First-principles data

compound & symmetry & system & method & remark & ΔEf [eV/atom] & experiment \\
\hline
Ta3MoN2 & P-3m1 & P-3m1 order with 25% unlike pairs & r²SCAN & - & -0.70 & - \\
Na2H(BH4) & Cm & - & r²SCAN & - & -0.32 & - \\
Sr2RhVO6 & I4/m & - & r2SCAN+U & - & -2.49 & - \\
Rb3NbSeTe3 & R3m & - & HSE06 & - & -1.00 & - \\
RbCdNiCl6 & C2 & - & r2SCAN+U+rVV10 & - & -1.21 & - \\
Rb2CuCoBr6 & P-1 & - & r2SCAN+U+rVV10 & - & -1.12 & - \\
Na3TaO4 & C2/m & - & r²SCAN & - & -2.52 & - \\
Nb5Si2As & I4/mcm & - & r²SCAN & - & -0.71 & - \\
BaMnAs & P4/nmm & - & SevenNet-0 (machine-learned potential) & doubtful: it relaxed to a cell whose proportions differ from the given one's by over 8% & -0.57 & - \\
CuMnPtO6 & P-31c & - & r²SCAN & - & -0.94 & - \\
Rh2IrAl3 & P4/mmm & - & r²SCAN & - & -1.13 & - \\
CaVOS2 & C2/m & - & r²SCAN & - & -2.02 & - \\
Ni2RuInB & P4/mmm & - & r²SCAN & - & -0.20 & - \\
Sr2CaZn3 & P4/mmm & - & r²SCAN & - & -0.18 & - \\
LaPdPt4 & Cmmm & - & optB88-vdW & doubtful: it includes the strain energy of another functional's geometry & -0.72 & - \\
K3Y(PO4)2 & P-3m1 & - & r²SCAN & - & -2.81 & - \\
AgSnGeTe3 & P21/m & - & r2SCAN+rVV10 & - & -0.07 & - \\
Ti2Mo5 & R-3m & - & r²SCAN & - & -0.13 & - \\
HfTi3Si2C6 & P3m1 & - & MACE-MPA-0 (machine-learned potential) & - & -0.11 & - \\
Sn2SeS3 & Pmc21 & - & r²SCAN & - & -0.19 & - \\
AlCu5 & P2/m & - & r²SCAN & - & -0.10 & - \\
Pd2Ga & Pnma & - & r²SCAN & - & -0.64 & formation enthalpy = -193.2 kJ/mol (powder, direct synthesis calorimetry) \\
TiTaV2O5N & P1 & - & r2SCAN+U & - & -2.53 & - \\
InAlB2N4 & I-42m & - & RPA@r2SCAN & - & -0.50 & - \\